Calculated properties

When Rh4CuAl3 in Pmmm is calculated with r2SCAN meta-GGA (remark: metallic, and in good metals electrons carry most of the heat), the bulk over shear modulus is 2.10, the longitudinal sound speed is 6.29 km/s, the transverse sound speed is 3.39 km/s, the mean sound speed is 3.79 km/s, the Debye temperature is 479 K and the minimum lattice thermal conductivity is 1.3 W/(m K).
We ran r2SCAN meta-GGA on the (10-11) surface of ScZrNi4Al2 in P-6m2 (ending in Sc over Ni and, on the other side, ending in Al over Zr) and found that its mean surface energy is 2.12 J/m² and its mean tensile surface stress averaged over directions is 1.2 N/m.
When TiFeNiAl in F-43m, no. 216 (+1.5% isotropic strain within the (001) plane) is calculated with DFT (PBEsol), the net magnetic moment is 0.0 μB per atom.
We ran r2SCAN+rVV10 on hexagonal Mg(0001)/cubic GaN(111)A and found that its shortest distance across is 1.98 Å and its interface dipole is -1.57 eV.
When Sr4CuRh2O9 in C2, no. 5 is calculated with r2SCAN+U, the mean Bader charge (Sr) is 1.62 e, the mean Bader charge (Cu) is 1.05 e, the mean Bader charge (Rh) is 1.51 e and the mean Bader charge (O) is -1.17 e.
When the (001) facet of FeCoNi in Pnma, no. 62 (11.2 Å slab) is calculated with HSE06 hybrid DFT, the theoretical band gap is 0.0 eV.
We ran r2SCAN meta-GGA on MgHfIr2 in P4/mmm and found that its volume is 16 Å³ per atom.
We ran r2SCAN with HSE06 band edges on AlSb(001) with a Tm overlayer (remark: this method failed a lab check: a barrier's change between two contacts on one III–V crystal; this method failed a lab check: a barrier's change between two nitrides or other such compounds on Si or Ge; 4f levels left out) and found that its electron barrier is 0.60 eV and its hole barrier is 0.97 eV.
When cubic Bi2Sn2O7(110) grown on cubic LaAlO3(110) is calculated with r2SCAN+rVV10 with HSE06 band edges, the valence offset (film less substrate) is -0.67 eV.
When RbAgThSe3 in Cmcm, no. 63 is calculated with r2SCAN+rVV10, the rms displacement along one axis at 298 K (Rb) is 0.150 Å, the rms displacement along one axis at 298 K (Ag) is 0.132 Å, the rms displacement along one axis at 298 K (Th) is 0.093 Å and the rms displacement along one axis at 298 K (Se) is 0.107 Å.
When Pd6Au3In in P21/m, no. 11 is calculated with r2SCAN meta-GGA, the nearest neighbours (Pd–In) is 2.69 Å, the nearest neighbours (Pd–Pd) is 2.76 Å and the nearest neighbours (Pd–Au) is 2.78 Å.
We ran r2SCAN+U shifted to the HSE06 gap on Sc4V2O9 in P-3c1, no. 165 and found that its refractive index at long wavelengths is 2.06, its electronic permittivity is 4.25, its refractive index at 589 nm is 2.11, its birefringence at long wavelengths is 0.058, its birefringence at 589 nm is 0.063 and its Abbe number is 28.
We ran r2SCAN meta-GGA on CaPdPtGe2 in I-4m2 and found that its lattice constant a is 4.300 Å, its lattice constant c is 10.16 Å, its density is 8.609 g/cm³ and its mean distance to the nearest neighbour is 2.660 Å.
When KSb2(PO4)(SO4)2 in P-1, no. 2 is calculated with r2SCAN meta-GGA, the highest polar longitudinal frequency is 1285 cm-1.
We ran r2SCAN+rVV10 on HfSn2F8 in C2/m, no. 12 (remark: elastically unstable) and found that its elastic constant (C11) is 40.8 GPa, its elastic constant (C12) is -7.2 GPa, its elastic constant (C13) is 14.0 GPa, its elastic constant (C22) is 109 GPa, its elastic constant (C23) is 13.4 GPa and its elastic constant (C33) is 24.4 GPa.
When cubic TiTc(111)/tetragonal Ba4Sb2O(001) is calculated with r2SCAN+rVV10 (remark: this method failed a lab check: work of separation), the work of separation is 1.54 J/m².
We ran HSE06 hybrid DFT on RbYIn2Br6 in R3, no. 146 (-1.6% isotropic strain within the (10-10) plane) and found that its theoretical band gap is 4.1 eV.
When rhombohedral AgInO2(01-12) covered by cubic TmMg(100) is calculated with r2SCAN+rVV10 with HSE06 band edges (remark: this method failed a lab check: a barrier's change between two metals on one substrate; 4f levels left out), the electron barrier is -0.48 eV and the hole barrier is 2.10 eV.
We ran an estimate of Ce³⁺'s light (PBEsol ΔSCF and a learned potential's force constants) on YScO3 in Ibca, no. 73 and found that its estimated Stokes shift of Ce³⁺ is 0.29 eV and its estimated width of each of Ce³⁺'s two emission bands at 300 K is 235 meV.
We ran r2SCAN+rVV10 on AgAl2Te3Br in Cm and found that its electron density of states mass is 0.79 m_e, its effective density of conduction states at 300 K is 1.8e+19 per cm³, its distance to the next conduction band is 0.18 eV, its hole mass is 0.64 m_e, its hole density of states mass is 1.5 m_e and its effective density of valence states at 300 K is 4.4e+19 per cm³.
When CaMn7O12 in Im-3, no. 204 is calculated with r2SCAN+U, the interband ε2 (0.5 eV) is 7.7, the interband ε2 (0.75 eV) is 9.2, the interband ε2 (1 eV) is 7.8, the interband ε2 (1.25 eV) is 4.5, the interband ε2 (1.5 eV) is 2.6 and the interband ε2 (2 eV) is 2.5.
When AuZr4S8 in F-43m, no. 216 is calculated with r2SCAN meta-GGA, the nearest neighbours (Au–S) is 2.44 Å and the nearest neighbours (Zr–S) is 2.56 Å.
When SrLa3In4 in P4/mmm is calculated with r2SCAN meta-GGA, the formation energy is -0.6 eV per atom.
When LiCe2HO3 in Immm, no. 71 is calculated with HSE06 hybrid DFT, the theoretical band gap is 1.9 eV.
When HfO2(110) (Pca21) grown on monoclinic As2Se3(010) is calculated with r2SCAN+rVV10 with HSE06 band edges, the valence offset (film less substrate) is -1.49 eV and the conduction offset (film less substrate) is 2.59 eV.
We ran r2SCAN+rVV10 on FrRb2Ag3As2 in R-3m, no. 166 and found that its energy above hull is 0.0 meV/atom, its density is 5.96 g/cm³ and its formation energy with spin-orbit coupling is -0.428 eV/atom.
When CePd2Al2 in P4/nmm, no. 129 is calculated with r2SCAN meta-GGA, the mean Bader charge (Ce) is 1.54 e, the mean Bader charge (Pd) is -2.20 e and the mean Bader charge (Al) is 1.43 e.
When ScCoPtGa in F-43m, no. 216 is calculated with r2SCAN meta-GGA (remark: metallic, and in good metals electrons carry most of the heat), the bulk over shear modulus is 2.37, the longitudinal sound speed is 4.79 km/s, the transverse sound speed is 2.49 km/s, the mean sound speed is 2.78 km/s, the Debye temperature is 337 K and the minimum lattice thermal conductivity is 0.90 W/(m K).
We ran r2SCAN+rVV10 on MgCoS2 in I-42d, no. 122 and found that its net magnetic moment is 0.0 μB per atom.
We ran HSE06 + spin-orbit coupling on an AlN/Ga0.0625Al0.9375N heterostructure (substrate: AlN(0001)) and found that its electron barrier from the first layer into the second is -0.140 eV, its theoretical first layer's gap is 5.64 eV and its theoretical second layer's gap is 5.47 eV.
We ran r2SCAN meta-GGA on ilmenite CdTiO3 and found that its vibrational free energy (50 K) is 63 meV/atom, its vibrational free energy (100 K) is 62 meV/atom, its vibrational free energy (200 K) is 52 meV/atom, its vibrational free energy (298 K) is 35 meV/atom, its vibrational free energy (600 K) is -54 meV/atom and its vibrational free energy (1000 K) is -228 meV/atom.
When AgMn2InS4 in I-42m, no. 121 is calculated with r2SCAN meta-GGA, the Neel temperature is 231 K, the mean field temperature is 361 K, the Curie Weiss temperature is -373 K, the magnon bandwidth is 39 meV, the fastest magnon speed is 17 km/s and the slowest magnon speed is 8.7 km/s.